First-principles data

Measurements on ZnSiAs2 (I-42d) find a refractive index of 3.19 (chalcopyrite, at 10600 nm). At the DFT (r2SCAN) level, chalcopyrite ZnSiAs2 (I-42d, #122) (remark: of the electrons alone, at long wavelengths) shows a refractive index of 3.32 and a birefringence of 0.0337. In experiments on ZrSi2 (Cmcm), the resistivity is 35 μΩ cm (295 K). At the DFT (r2SCAN) level, C49 ZrSi2 shows a resistivity at 300 K (a) of 15 μΩ cm, a resistivity at 300 K (b) of 35 μΩ cm and a resistivity at 300 K (c) of 12 μΩ cm. At the DFT (r2SCAN) level, ScIrPt2 (P4/mmm, #123) shows a bulk modulus of 236 GPa. At the r2SCAN+rVV10 with HSE06 band edges level, hexagonal manganese arsenide (10-11)/orthorhombic BaPdS2(110) (remark: this method failed a lab check: a barrier's change between two metals on one substrate) shows an electron barrier of 0.149 eV and a hole barrier of 1.05 eV.